DFT results

Zr8C2N3 (space group C2/m) by DFT (r2SCAN) => 44 component of the elastic stiffness tensor in Voigt notation 88.4 GPa, 55 component of the elastic stiffness tensor in Voigt notation 100 GPa, 66 component of the elastic stiffness tensor in Voigt notation 89.4 GPa, 15 component of the elastic stiffness tensor in Voigt notation 11.0 GPa, 25 component of the elastic stiffness tensor in Voigt notation 8.4 GPa, 35 component of the elastic stiffness tensor in Voigt notation 1.3 GPa
RbKFeO3 (space group P-1, no. 2) by r²SCAN+U => first-neighbor distance r(Fe–O) 1.78 Å, first-neighbor distance r(K–O) 2.62 Å, first-neighbor distance r(Rb–O) 2.81 Å
AlPO4-31 (space group R-3) by r²SCAN shifted to the HSE06 gap => long-wavelength refractive index 1.40, high-frequency dielectric constant 1.95, real part of the complex refractive index at 589 nm 1.40, long-wavelength refractive-index anisotropy 0.001, optical birefringence at 589 nm 0.001, Abbe number (νd) 87; vs measured: AlPO4 (P3221): electronic permittivity 2.32 (in the basal plane, optical value quoted from Weber's handbook); AlPO4 (berlinite, P3121): refractive index 1.524 (at 589 nm)
CaCN2 (01-12) on a CrSi2 (10-10) substrate by r²SCAN+rVV10 => closest atomic contact across the interface 1.91 Å
MgZrIn6 (space group P4/mmm, no. 123) by DFT (r2SCAN) => intensity reflection coefficient at 450 nm 69 %, intensity reflection coefficient at 550 nm 70 %, intensity reflection coefficient at 633 nm 72 %, intensity reflection coefficient at 650 nm 72 %
BaTiSe3 (space group P3m1, no. 156) by MS2 (remark: doubtful: it includes the strain energy of another functional's geometry) => formation energy per atom -1.3 eV/atom
Bi2NiAlO6 (space group R3, no. 146) by r²SCAN+U and HSE06 (remark: signs depend on the cell's orientation) => piezoelectric polarisation per unit strain, e11 -0.33 C/m2, piezoelectric polarisation per unit strain, e14 -0.21 C/m2, piezoelectric polarisation per unit strain, e15 1.25 C/m2, piezoelectric polarisation per unit strain, e22 0.32 C/m2, piezoelectric polarisation per unit strain, e31 1.65 C/m2, piezoelectric polarisation per unit strain, e33 2.15 C/m2
Cs4PaU3O12 (space group Im-3m, no. 229) by r²SCAN+U => energy above the hull (EAH) 1 meV/atom, ρ 8.13 g cm⁻³